Calculated properties

## Ca₂ZnAl₃ in R-3m
r²SCAN results
crystallographic density Dx: 3.03 g/cm^3
signed distance to the hull of all other phases (positive above): 12 meV per atom
cohesive energy Ec: 3.08 eV atom⁻¹
electronic density of states at the Fermi level N(EF): 0.49 per eV per atom

## MoAsP in Cmc2₁
PBEsol, at 300 K with vibrations results
V(300 K) from PBEsol including phonons: 15.55 Å3/atom

## SrCa2Mg6N6 in P-3m1
r2SCAN with independent particles and HSE06's gap, at 589 nm results
birefringence at 589 nm (if below the direct band gap): 0.097
refractive index n at 589 nm (below the direct band gap): 2.33

## alpha-tin(II) sulfide
r²SCAN results
electron density-of-states effective mass: 0.44 m₀
electron effective mass in the lightest direction: 0.16 m₀
largest principal value of the conduction-band effective mass tensor: 0.39 m₀
vertical energy gap from the conduction band edge to the next band up: 0.87 eV
hole DOS mass: 0.76 m₀
hole effective mass in the lightest direction: 0.20 m₀
experimental value: electron mass = 0.45 m_e (orthorhombic, density-of-states), hole mass = 0.95 m_e (orthorhombic, density-of-states)

## Pb₂LuSbO₆ in C2/c, temperature: 300
r²SCAN results
phonon thermal conductivity κph in the direction where it is highest, from the Boltzmann equation with r2SCAN at 300 K: 1.41 W m-1 K-1
r2SCAN BTE phonon thermal conductivity κph in the direction of poorest heat conduction at 300 K: 1.19 W m-1 K-1
ratio of maximum to minimum directional lattice thermal conductivity at 300 K from the Boltzmann transport equation with the r2SCAN functional: 1.18
Tr(κL)/3 of the isotopically pure material at 300 K (BTE, r2SCAN functional): 1.31 W m-1 K-1
mode-averaged phonon linewidth normalized by frequency at 300 K with the r2SCAN meta-GGA: 5.7 %
relative coherence contribution to the lattice thermal conductivity at 300 K (r2SCAN): 35 %

## Lu2Si2O7 in C2/m
GGA-PBEsol results
avg. NN distance at the Lu site (6 neighbors): 2.220 Å

## ThOs₂Si₂ in I4/mmm
r²SCAN results
crystallographic density Dx: 12.75 g/cm^3
signed distance to the hull of all other phases (positive above): -146 meV per atom
cohesive energy Ec: 7.13 eV atom⁻¹
electronic density of states at the Fermi level N(EF): 0.49 per eV per atom

## aluminum nitride (AlN), under biaxial strain of -1% in the (0001) plane
PBE+D3(BJ) results
calculated band gap: 4.44 eV
experimental value: unstrained AlN (P63mc): band gap = 6.28 eV

## SiAsBr in P21/m
HSE results
calculated Eg (direct): 1.45 eV

## CSCl₆ in P-1
r2SCAN+D4 results
crystallographic density Dx: 2.03 g/cm^3

## ZrCu in P4/nmm
r²SCAN results
phonon-limited basal-plane resistivity at 300 K: 17.34 μΩ·cm
ρc (phonon-limited, 300 K): 24.47 μΩ·cm
e-ph coupling constant: 0.409
average distance an electron travels between collisions at 300 K: 6.124 nm
experimental value: ZrCu (amorphous): resistivity = 178 μΩ cm (metallic glass)

## α-Ta2C in P-3m1, -3.6% biaxial strain in the (0001) plane
GGA-PBEsol results
cell volume per atom: 12.9 Å3/atom
experimental value: unstrained Ta2C (P-3m1): volume = 13.77 Å³/atom (293 K, diffraction)

## cubic potassium silicofluoride in Fm-3m
GGA-PBEsol results
cell volume per atom: 14.6 Å3/atom
experimental value: volume = 14.95 Å³/atom (298 K, diffraction)

## KCoFe₃O₇ in P3
PBE+U results
maximum local magnetic moment: 3.78 μB
Js: 0.00 T
min(E_non-FM) − EFM: -253 meV per magnetic atom

## zinc-blende Si₀.₅Ge₀.₅
GGA-PBEsol results
direction-averaged hole mass mh (harmonic mean): 0.147 m₀
shear modulus (VRH average): 57.33 GPa
Hill Young's modulus EH: 139.2 GPa
C11: 138.2 GPa
C12: 52.51 GPa

## KF in Pm-3m
r²SCAN results
electronic dielectric constant: 2.11
wavenumber of the softest optical phonon: 164 1/cm
maximum phonon frequency ω_max at Γ (with NAC): 323 1/cm
inverse effective dielectric constant (1/ε∞ − 1/ε_0): 0.351
experimental value: KF (Fm-3m): electronic permittivity = 1.85

## L11 PtCo (11-20), thickness t = 4.1 Å
GGA-PBE results
degree of spin polarisation around EF: -71.83 %
maximum local spin moment: 2.044 μB

## AlB2-type magnesium diboride
GGA-PBEsol results
density of electronic states g(E) within roughly 0.2 eV on either side of the Fermi level: 0.232 states/eV per atom
mean Fermi velocity ⟨vF⟩: 8.490 10⁵ m/s
orientationally averaged unscreened plasma frequency: 7.116 eV
in-plane Drude plasma frequency: 7.241 eV
Drude plasma frequency for light polarized along c: 6.859 eV
direction-averaged ρλ: 8.969 10⁻¹⁶ Ω m²
experimental value: plasma energy = 6.3 eV (roughly, along c, from the spectral weight below 1.7 eV, at room temperature, by ellipsometry and reflectivity, on a single crystal), plasma energy = 6.3 eV (in the basal plane, 295 K, ellipsometry and reflectivity)

## cesium hexafluoroarsenate (CsAsF₆) in F-43m
r²SCAN results
shear modulus: 1 GPa
modulus of elasticity: 3 GPa

## BaMg₂Sb₂ in P-3m1
GGA-PBEsol results
remark: without LO-TO splitting
highest phonon wavenumber at q = 0 (without LO–TO splitting): 237 1/cm

## NaTlS₂O₆ in R3m
r²SCAN results
cell volume per atom: 16.6 Å3/atom

## ordered Na₀.₅Li₂.₅Sb in R-3m
r²SCAN results
crystallographic density Dx: 3.35 g/cm^3
cohesive energy Ec: 2.47 eV atom⁻¹

## ordered Zr₀.₅Ti₀.₅Nb₄ in R3m
r²SCAN results
crystallographic density Dx: 7.98 g/cm^3
cohesive energy Ec: 6.13 eV atom⁻¹
electronic density of states at the Fermi level N(EF): 1.414 per eV per atom

## In2AlNAs2 in I-4m2
GGA-PBEsol results
min. optical phonon freq. at Γ (imag. as negative): 59.86 1/cm

## Rb₂BaZnF₆ in P2₁
r²SCAN results
cell volume per atom: 18.1 Å3/atom

## ScNb2B6 in P6/mmm
r²SCAN results
line resistivity at 8 nm linewidth and 300 K (square cross-section, r2SCAN): 19.7 μΩ·cm

## CsTaBr₂Cl₄ in C2/c
r2SCAN+rVV10 results
calculated band gap: 2.67 eV

## Cu₂Mg(BO₃)₂ in Pnnm
r²SCAN results
magnetic moment per atom: 0.00 μB/atom

## VW in P4/nmm
r²SCAN results
cell volume per atom: 14.5 Å3/atom

## LaCoNiSi₂ in I-4m2
r²SCAN results
bulk modulus: 121 GPa

## Na₂CaO₂ in Cc
r²SCAN results
crystallographic density Dx: 2.64 g/cm^3
signed distance to the hull of all other phases (positive above): 124 meV per atom
cohesive energy Ec: 3.96 eV atom⁻¹

## alpha-ThC2 in C2/c
vdW-DF3-opt2 results
cell volume per atom: 15.4 Å3/atom
experimental value: volume = 14.69 Å³/atom (diffraction)